Simulation summary

Formula; Space group; System; Functional; Volume [Å³ per atom]; measured
NbVOCl5; Cc; -; DFT-PBE; 25.3; -
HfGeTe4; Cmc2_1; -; DFT-PBE; 32.0; volume = 29.03 Å³/atom (290 K, diffraction)
rock-salt tin telluride; -; -; DFT-PBE; 32.7; volume = 31.11 Å³/atom (diffraction)
ordered Zr0.5Ti0.5N; P4/mmm; -; PET-OMAD-S (machine-learned potential); 10.7; -
MgZrIn3; P4/mmm; -; DFT (r2SCAN); 22.0; -
LuGeTe4; Cmcm; -; r2SCAN+D4; 31.4; -
cesium hexafluorostannate; P-3m1; -; r2SCAN+rVV10; 18.5; -
Zr2CBr2; P-3m1; -; rev-vdW-DF2; 20.0; -
rock-salt scandium monoselenide; Fm-3m; uniaxial [110] strain of -0.75%; DFT (r2SCAN); 20.3; unstrained ScSe (Fm-3m): volume = 20.09 Å³/atom (diffraction)
LiBr3; C2/m; -; r2SCAN+rVV10; 26.6; -
Cs2HfTe3; Imma; spin polarization neglected; DFT-PBE; 43.1; -
Ti2MoC3; P6_3/mmc; -; DFT (r2SCAN); 10.1; -
Na2Be(CO3)2; C2; -; DFT (r2SCAN); 11.5; -
platinum; -; under an applied pressure of 5 GPa; SevenNet-0 (machine-learned potential); 15.5; Pt (Fm-3m) at ambient pressure: volume = 15.08 Å³/atom (diffraction)
CaSn2Cl6; P-31m; -; DFT (r2SCAN); 30.8; -
3R-silver ferrite; -; -; r2SCAN+U; 12.5; volume = 12.39 Å³/atom (diffraction)
iron telluride; I-4m2; -; DFT (r2SCAN); 28.1; FeTe (P63/mmc): volume = 17.67 Å³/atom (diffraction)
NaCdP; Pnma; -; HSE06+D3; 19.6; -
PbZn4Te5; P3m1; -; DFT (r2SCAN); 30.2; -
TlAgTe; P4/nmm; -; DFT (r2SCAN); 29.7; TlAgTe (Pnma): volume = 27.44 Å³/atom (diffraction)
TiPd2Zn; I4/mmm; -; DFT (r2SCAN); 14.6; -
AgTe3; Im-3m; -; HSEsol; 27.3; AgTe3 (R3m): volume = 28.44 Å³/atom (diffraction)
LaYCu2Se4; P3m1; -; DFT (r2SCAN); 24.3; -
B11 TiCu; -; -2.4% (110) biaxial strain; DFT (r2SCAN); 13.6; unstrained TiCu (P4/nmm): volume = 14.22 Å³/atom (diffraction)